## Cd5SeS4 [R3m]
r²SCAN+rVV10 results
highest mode slope: 6.6 cm-1/GPa
highest mode Gruneisen parameter: 1.34
least Gruneisen parameter of modes from 50 cm-1: 0.8
bulk modulus: 61 GPa

## SrCa₃Sn₂ [Pmc2₁]
HSE06 with spin–orbit coupling results
undoped conductivity over relaxation time (a, 300 K): 3.6e-05 ×10¹⁸ per Ω m s
undoped conductivity over relaxation time (a, 600 K): 0.023 ×10¹⁸ per Ω m s
undoped conductivity over relaxation time (a, 900 K): 0.26 ×10¹⁸ per Ω m s
undoped conductivity over relaxation time (b, 300 K): 1.1e-05 ×10¹⁸ per Ω m s
undoped conductivity over relaxation time (b, 600 K): 0.011 ×10¹⁸ per Ω m s
undoped conductivity over relaxation time (b, 900 K): 0.14 ×10¹⁸ per Ω m s

## TaWMo2 [C2/m]
GGA-PBEsol results
Poisson's ratio (Hill average): 0.307
longitudinal speed of sound in a polycrystal: 5.472 km/s
transverse speed of sound in a polycrystal: 2.886 km/s
elastic Debye temperature: 382.0 K

## Ba2LuSbO6 [Fm-3m]
r²SCAN with spin–orbit coupling results
valence spin splitting: 0.00 meV
valence spin splitting coefficient α: 0.00 eV Å
conduction spin splitting: 0.00 meV
conduction spin splitting coefficient α: 0.00 eV Å

## SrGa₂H₂ [P-3m1]
r²SCAN results
mean Bader charge (Sr): 1.48 e
mean Bader charge (Ga): -0.17 e
mean Bader charge (H): -0.57 e

## Rb₂YScTe₄ [P2/m], zirconium substitutional on scandium
HSE results
transition level above valence band (+1/0): 1.16 eV
transition level below conduction band (+1/0): 0.60 eV

## SrBa3Au4 [P3m1], on the lattice of SrCa3Au4
HISS results
density of states within about 0.2 eV of the Fermi level: 0.507 states/eV per atom

## indium fluoride (0001) covered by HoTl(111)
r²SCAN+rVV10 results
shortest distance across: 2.12 Å
interface dipole: -1.98 eV

## ScTi₂N₃ [Immm], double counting: following, bands: r2scan, kelvin: 600, wavelength: 633
r²SCAN+DMFT at 600 K with no U on the anions, paramagnetic results
energy of the lowest plasmon by DMFT, for the best-conducting or the mean polarisation: 2.35 eV

## mu-Nb₇Co₆
r²SCAN results
mean Bader charge (Nb): 0.64 e
mean Bader charge (Co): -0.75 e

## rock-salt scandium mononitride [Fm-3m]
r²SCAN results
bulk modulus: 213 GPa
observed: bulk modulus = 221 GPa (powder, synchrotron XRD in a diamond anvil cell to 53.9 GPa)

## LaMg₂Ge₂ [P4/mmm]
r²SCAN results
plasma frequency: 3.88 eV
rms Fermi velocity: 6.47 ×10⁵ m/s
resistivity times mean free path: 22.4 ×10⁻¹⁶ Ω m²
lowest plasma frequency: 3.07 eV
highest plasma frequency: 4.22 eV
resistivity times mean free path along best axis: 18.8 ×10⁻¹⁶ Ω m²